Ti2AlC MAX phase (space group No. 194), with the lattice vectors of Ti2GaC
functional: DFT-PBEsol
phonon resistivity ρ_ph perpendicular to c at T = 300 K: 7.938 μΩ cm
e-ph resistivity at 300 K (I ∥ c): 29.13 μΩ cm
electron-phonon coupling strength λ: 0.150
electronic mean free path at T = 300 K: 16.32 nm
experiment: unstrained Ti2AlC (P63/mmc): resistivity = 36 μΩ cm (295 K), resistivity = 22.7 μΩ cm (ceramic)

VGeSi (space group No. 107), with the lattice vectors of WGeSi
functional: DFT-PBEsol
phonon resistivity ρ_ph perpendicular to c at T = 300 K: 13.25 μΩ cm
e-ph resistivity at 300 K (I ∥ c): 16.96 μΩ cm
electron-phonon coupling strength λ: 0.255
electronic mean free path at T = 300 K: 9.060 nm

TaNbCN (space group No. 156)
functional: DFT-r2SCAN
phonon resistivity ρ_ph perpendicular to c at T = 300 K: 40.70 μΩ cm
e-ph resistivity at 300 K (I ∥ c): 61.59 μΩ cm
electron-phonon coupling strength λ: 0.823
electronic mean free path at T = 300 K: 2.388 nm

hexagonal ReB2 (space group P63/mmc), at 12 GPa
functional: DFT-r2SCAN
phonon resistivity ρ_ph perpendicular to c at T = 300 K: 11.08 μΩ cm
e-ph resistivity at 300 K (I ∥ c): 2.579 μΩ cm
electron-phonon coupling strength λ: 0.221
electronic mean free path at T = 300 K: 19.72 nm